Calculated properties

| Formula | Space group | Case | experiment | Method | Remark | Result |
|---|---|---|---|---|---|---|
| Ba2BiMgSb | Cmc21 | - | - | r2SCAN + spin-orbit coupling | - | band gap Eg including spin-orbit coupling (r2SCAN) 0.71 eV |
| N4ScZr3 | Pm-3m | - | - | r2SCAN+rVV10 | - | modulus of rigidity 175 GPa; tensile modulus 427 GPa |
| Ge4InSr2Zn3 | P-4m2 | - | - | r²SCAN | - | per-atom electron population of the occupied Zn(3d) states 10; DOS-weighted average of E − EF over occupied Zn 3d states -7.83 eV; per-atom electron population of the occupied In(5s) states 1.1; DOS-weighted average of E − EF over occupied In 5s states -6.67 eV; per-atom electron population of the occupied In(5p) states 2.2; DOS-weighted average of E − EF over occupied In 5p states -4.76 eV |
| Ba3Pd2Zn3 | Cmcm | - | - | r²SCAN | - | Ba 5d partial density of states at the Fermi level per eV per Ba atom 0.85; Pd 4d partial density of states at the Fermi level per eV per Pd atom 0.10; Zn 3d partial density of states at the Fermi level per eV per Zn atom 0.006 |
| Lu2Ti1.8Sn0.2O7 | Fd-3m | random solid solution | - | r²SCAN | The cell didn't keep the structure that is given, since the atoms of one kind of site moved 0.20 Å together, so its values are those of a distorted form | mixing energy per atom (ΔE_mix) 0.9 meV/atom; symmetric Margules parameter W 0.053 eV per shared site; calculated density 7.48 g/cm3; excess volume over the linear Vegard interpolation between end members 0.7 % |
| 1T-Te2Ti | P-3m1 | - | band gap = 0 eV (metallic, no gap) | r2SCAN+DMFT at 600 K with a fixed double counting, paramagnetic | - | DMFT-calculated electronic gap of the paramagnet 0.0 eV; mass enhancement m*/m from DFT+DMFT 1.15; largest unscreened (instantaneous) local moment along one axis within DMFT 1.48 μ_B; largest long-lived local moment of the paramagnet along a single axis from dynamical mean-field theory 0.08 μ_B |
| AlBr3La2 | P-3m1 | - | - | r²SCAN | - | plasma frequency anisotropy ωp,mid/ωp,max along the principal axes 1; α_sol (flat surface) 69 %; daylight transmittance at a film thickness of 200 nm 1 %; plasmonic FOM (−Re ε/Im ε) at 555 nm 0.00; reflectivity at 555 nm 23 %; polarization contrast in reflectance at 555 nm 0 points |
| AgCaCl4Cu | Cm | - | - | r²SCAN | - | E_f -1.45 eV per atom |
| MgRh5 | Cm | - | - | r²SCAN | - | N(EF) 1.17 per eV per atom |
| GeHfO8Si2 | Cmm2 | - | - | GGA-PBEsol | - | low-frequency dielectric constant 33.8 |
| As4CdIn2Si | I-42m | (001) surface, top layer half a plane of In, then 2 As, from the bulk band edges | - | r2SCAN+rVV10 | - | surface ionization energy 4.81 eV |
| Co3NPt | Pm-3m | (001)-plane biaxial strain: +1% | - | SevenNet-0 (machine-learned potential) | - | lowest optical phonon frequency at Γ (imaginary shown as negative) 105.8 cm^-1 |